DFT results

r2SCAN meta-GGA predicts that Rb3PbCu2F9 (space group P-3m1) has a total magnetic moment per atom of 0.13 μ_B/atom.
v2-sregTM gives CoAlRuCu (space group I4/mmm) a total magnetic moment per atom of 0.54 μ_B/atom.
rVV10 predicts that Hf2TiSb (space group P4/mmm) has a total magnetic moment per atom of 0.00 μ_B/atom.
r2SCAN meta-GGA predicts that Y4Mg3Ni (space group P4/mmm) has a total magnetic moment per atom of 0.06 μ_B/atom.
r2SCAN+rVV10 predicts that SiS2F12 (space group R-3) has a total magnetic moment per atom of 0.00 μ_B/atom.
r2SCAN meta-GGA gives Ba6Mg19In4 (space group C2/m) a total magnetic moment per atom of 0.03 μ_B/atom.
r2SCAN meta-GGA predicts that In2TiO5 (space group Pnma) has a total magnetic moment per atom of 0.00 μ_B/atom.
r2SCAN+rVV10 predicts that Lu2Bi3 (space group P4/nmm) has a total magnetic moment per atom of 0.00 μ_B/atom.
r2SCAN+rVV10 predicts that Cs2TaCl4F2 (space group C2/m) has a total magnetic moment per atom of 0.00 μ_B/atom.
r2SCAN+U gives CaFeTeO6 (space group P312) a total magnetic moment per atom of 0.44 μ_B/atom.
r2SCAN meta-GGA predicts that YNi4Rh2 (space group I4/mmm) has a total magnetic moment per atom of 0.00 μ_B/atom.
r2SCAN+U+rVV10 predicts that K2CoBr2Cl4 (space group C2/m) has a total magnetic moment per atom of 0.11 μ_B/atom.
r2SCAN meta-GGA gives TaCrCo (space group Imma) a total magnetic moment per atom of 0.00 μ_B/atom.
r2SCAN+U gives LiBa3Mo2O9 (space group P-3m1) a total magnetic moment per atom of 0.07 μ_B/atom.
r2SCAN+U+rVV10 gives AgCu2Br6 (space group C2/c) a total magnetic moment per atom of 0.11 μ_B/atom.
r2SCAN meta-GGA predicts that CePd2Al8 (space group C2/m) has a total magnetic moment per atom of 0.00 μ_B/atom.
DFT-LDA gives Co4Pt5 (space group I4/mmm) a total magnetic moment per atom of 0.97 μ_B/atom.
r2SCAN meta-GGA predicts that NiRhIrPt (space group P4mm) has a total magnetic moment per atom of 0.00 μ_B/atom.
DFT-LDA gives RbCuCrTe2 (space group I-4m2) a total magnetic moment per atom of 0.80 μ_B/atom.
r2SCAN meta-GGA gives Sr5Ir6O18 (space group Im-3) a total magnetic moment per atom of 0.00 μ_B/atom.
r2SCAN meta-GGA predicts that Sr2EuMoO6 (space group C2/m) has a total magnetic moment per atom of 0.70 μ_B/atom.
r2SCAN meta-GGA gives Hf2CoAl3 (space group P6_3/mmc) a total magnetic moment per atom of 0.28 μ_B/atom.
r2SCAN meta-GGA gives CoGaAl2 (space group P4_2/mnm) a total magnetic moment per atom of 0.00 μ_B/atom.
r2SCAN+U gives CaCuMg6O8 (space group P4/mmm) a total magnetic moment per atom of 0.00 μ_B/atom.
r2SCAN+rVV10 predicts that PbY5Te4 (space group Immm) has a total magnetic moment per atom of 0.00 μ_B/atom.
r2SCAN meta-GGA predicts that MnNiV2O7 (space group C2) (-4.5% uniaxial strain along [001]) (remark: not the ground state) has a total magnetic moment per atom of 0.64 μ_B/atom.
r2SCAN meta-GGA gives NiPd (space group R-3m) a total magnetic moment per atom of 0.58 μ_B/atom.
r2SCAN meta-GGA predicts that Cu2CdGeSe2S2 (space group C2) has a total magnetic moment per atom of 0.00 μ_B/atom.
r2SCAN meta-GGA predicts that Ba2CaMg (space group Imm2) has a total magnetic moment per atom of 0.14 μ_B/atom.
Experimentally, unstrained Fe2CoSi (inverse Heusler Xa (Hg2CuTi type), F-43m) has a saturation moment per atom of 1.248 μB. PBEsol+SOC gives inverse Heusler Fe2CoSi (-0.75% biaxial strain in the (001) plane) a total magnetic moment per atom of 1.22 μ_B/atom.
r2SCAN meta-GGA predicts that La5Ga2Al (space group I4/mcm) has a total magnetic moment per atom of 0.17 μ_B/atom.
r2SCAN meta-GGA predicts that PdCrO4 (space group Cmcm) has a total magnetic moment per atom of 0.00 μ_B/atom.